Simulation summary

PBE+D3(BJ) predicts that a two-dimensional crystal of InSe (indium monoselenide) (R3m) (3 monolayers) has an energy of cleavage of 0.32 J/m².
r2SCAN+rVV10 predicts that LiBePO4 (lithium beryllium phosphate) (Pna21) has an εs of 5.3.
PBEsol with the coupling to phonons predicts that MoPt (Pmma) has a linear specific heat coefficient of 6.29 mJ/(mol K²).
HSE06 gives RbAlSb2 (Cm) a calculated bandgap energy of 1.60 eV.
PBEsol gives ordered Sc0.5In0.5N (I-42d) a bulk modulus B0 of 141 GPa.
In experiments on GaSb (F-43m) at ambient pressure, the electron mass is 0.042 m_e (averaged). MS2 gives GaSb (gallium antimonide) (external pressure of 2 GPa) (remark: doubtful) a conduction-band effective mass of 0.04 m_0.
Boltzmann equation in PET-OMat (on a structure that the potential relaxed and DFT didn't) gives CoTaO4 (P2/c) (temperature: 300) an average lattice thermal conductivity at room temperature from the Boltzmann transport equation with a machine-learned potential of 9.70 W/(m K), a lattice thermal conductivity (LTC) along the highest-LTC direction, MLFF-based BTE, 300 K of 12.10 W/(m K), a lattice thermal conductivity along the least conductive direction at room temperature (BTE, machine-learned potential) of 7.20 W/(m K), an anisotropy factor κ_lat(max)/κ_lat(min) at room temperature from the BTE with MLIP force constants of 1.69, an isotropic average of κl at room temperature in the absence of isotopic disorder (MLFF-based Boltzmann transport calculation) of 9.80 W/(m K) and a mean frequency-normalised phonon linewidth at room temperature from MLIP-based Boltzmann transport of 1.5 %.
Measurements on MgTa2O6 (P42/mnm) find a band gap of 4.28 eV (absorption edge in optical transmission). G0W0 from r2SCAN predicts that trirutile-type magnesium tantalate has a smallest direct quasiparticle gap from G0W0 on top of r2SCAN of 4.84 eV and a minimum direct gap minus fundamental gap from G0W0 on top of r2SCAN of 0.05 eV.